First-principles data

Formula  Space group  System  Theory  Remark  Result  experiment
Mg3PtO2(BO3)2  C2/m  -  r2SCAN  -  splitting of the top two valence bands 0.19 eV  -
RbBiCr4O14  P21/c  Pb on Bi's site  r2SCAN with HSE06 band edges  -  ZPL (e⁻ capture at q = 0) 2.24 eV; Franck-Condon shift d_FC for capture of an electron by a center of charge 0 0.85 eV; average vibrational quantum for electron capture by a centre of charge 0 65 meV; Huang–Rhys factor (lower bound) for electron capture in the 0 charge state 13.1; classical barrier for nonradiative electron capture in the 0 charge state 0.57 eV; peak emission energy E_em for electron capture at charge 0 (if radiative) 1.39 eV  -
lithium tantalate (LiTaO3)  Pnma  -  r2SCAN  -  ΔE_hull 111 meV atom⁻¹; cohesive energy (E_coh) 6.45 eV/atom; crystallographic density D_x 7.72 g/cc; formation energy with SOC -2.831 eV/atom  LiTaO3 (rhombohedral, R3c): formation enthalpy -1416 kJ/mol (powder, 298 K, oxide melt solution calorimetry with thermochemical cycle); LiTaO3 (trigonal, R3c): density 7.454 g/cm³ (298 K, X-ray density)
a-Te0.52S0.43Ge0.05  -  -  r2SCAN+rVV10  a learned potential made the glass  harmonic specific heat at 500 K 0.290 kJ/(kg K); harmonic specific heat at 600 K 0.293 kJ/(kg K)  -